Within r2SCAN+rVV10, orthorhombic ordered NaMg<sub>0.5</sub>Zn<sub>0.5</sub>Sb (space group Ibam, No. 72) is found to have a volume per atom of 25.4 Å^3/atom. Within PET-OMAD-S (machine-learned potential), In2Al2AsSb3 (space group P3m1) is found to have a volume per atom of 30.1 Å^3/atom. rhombohedral BaNi<sub>3</sub> (space group R-3m, No. 166) (+1% uniaxial strain along [0001]) was studied in r2SCAN+rVV10, where its volume per atom equals 19.0 Å^3/atom. Within SevenNet-0 (machine-learned potential), trigonal CsAu<sub>3</sub>S<sub>2</sub> (space group P-3m1, No. 164) is found to have a volume per atom of 32.8 Å^3/atom. As measured, it has a volume of 28.11 Å³/atom (diffraction). Mn3CoPt4 (space group C2/m) was studied in PBEsol (remark: not the ground state), where its volume per atom equals 13.8 Å^3/atom. Within r2SCAN, C14 Laves phase CsNa2 (space group P63/mmc) is found to have a volume per atom of 58.5 Å^3/atom. trigonal Sn<sub>3</sub>Se<sub>4</sub>Te<sub>2</sub> (space group P3m1, No. 156) (at 3 GPa) was studied in rVV10 (remark: doubtful: it relaxed to a cell whose proportions differ from the given one's by over 8%), where its volume per atom equals 26.7 Å^3/atom. cubic Cd<sub>3</sub>Al<sub>2</sub>Si<sub>3</sub>O<sub>12</sub> (space group Ia-3d, No. 230) was studied in r2SCAN, where its volume per atom equals 10.3 Å^3/atom. In experiments on it, the volume is 10.16 Å³/atom (diffraction). Pd6Ge2Te (space group P-62m) was studied in r2SCAN+rVV10, where its volume per atom equals 15.9 Å^3/atom. Se2Te (space group C2) was studied in rev-vdW-DF2, where its volume per atom equals 27.5 Å^3/atom. tetragonal YAu<sub>2</sub> (space group I4/mmm, No. 139) was studied in r2SCAN, where its volume per atom equals 20.9 Å^3/atom. Within r2SCAN, Zn2(AsO4)(OH) (space group P-1) is found to have a volume per atom of 11.5 Å^3/atom. Measurements on it find a volume of 11.64 Å³/atom (diffraction). Within r2SCAN, rhombohedral ordered Hf<sub>0.75</sub>Ti<sub>0.25</sub>C (space group R-3m, No. 166) is found to have a volume per atom of 11.9 Å^3/atom. Within r2SCAN, cubic Co<sub>3</sub>Si<sub>7</sub> (space group Im-3m, No. 229) is found to have a volume per atom of 12.4 Å^3/atom. Within PBEsol, Mn4Al2InGa (space group P4/mmm) (1 + 1 superlattice) is found to have a volume per atom of 13.6 Å^3/atom. Rb2NaCrI6 (space group C2/m) was studied in r2SCAN+U+rVV10, where its volume per atom equals 39.2 Å^3/atom. Within r2SCAN+rVV10, trigonal MoSiO<sub>2</sub> (space group P3m1, No. 156) (at 4 GPa) is found to have a volume per atom of 11.1 Å^3/atom. tetragonal MnCu (space group P4/mmm, No. 123) was studied in r2SCAN, where its volume per atom equals 12.9 Å^3/atom. Within r2SCAN+U, a disordered solid solution of CaFe<sub>0.25</sub>V<sub>0.75</sub>O<sub>3</sub> (space group Pnma, No. 62) is found to have a volume per atom of 10.9 Å^3/atom. PdO2 (space group Pnnm) was studied in r2SCAN+rVV10, where its volume per atom equals 10.3 Å^3/atom. Within r2SCAN+U, tetragonal lithium manganese(III) oxide is found to have a volume per atom of 9.2 Å^3/atom. In the lab, LiMnO2 (I41/amd) shows a volume of 9.22 Å³/atom (diffraction). orthorhombic Sc<sub>6</sub>MnIr<sub>5</sub> (space group Cmmm, No. 65) was studied in r2SCAN, where its volume per atom equals 17.0 Å^3/atom. monoclinic RaTc<sub>2</sub>O<sub>8</sub> (space group C2/m, No. 12) was studied in r2SCAN, where its volume per atom equals 17.1 Å^3/atom. Within r2SCAN, orthorhombic CuMg<sub>2</sub>CoN<sub>2</sub> (space group Pmmm, No. 47) is found to have a volume per atom of 12.3 Å^3/atom. orthorhombic CaTbCuSe<sub>3</sub> (space group Cmcm, No. 63) was studied in r2SCAN, where its volume per atom equals 23.4 Å^3/atom. Within r2SCAN, TaRu7 (space group P-6m2) is found to have a volume per atom of 14.0 Å^3/atom. Within r2SCAN, cubic Ca<sub>3</sub>Rh<sub>4</sub>Sn<sub>4</sub> (space group I-43m, No. 217) is found to have a volume per atom of 23.1 Å^3/atom. cubic PuIn<sub>2</sub> (space group Fd-3m, No. 227) was studied in rMS-RPBEl, where its volume per atom equals 25.2 Å^3/atom. Within rMS-RPBEl, tetragonal Ag<sub>2</sub>NiCu (space group P4/mmm, No. 123) is found to have a volume per atom of 14.1 Å^3/atom. CrMnRhGe (space group F-43m) was studied in r2SCAN, where its volume per atom equals 13.7 Å^3/atom. Within r2SCAN, Ni2Be3Si (space group P-3m1) is found to have a volume per atom of 9.3 Å^3/atom. NaIrS2 (space group R-3m) was studied in MACE-MPA-0 (machine-learned potential), where its volume per atom equals 21.7 Å^3/atom.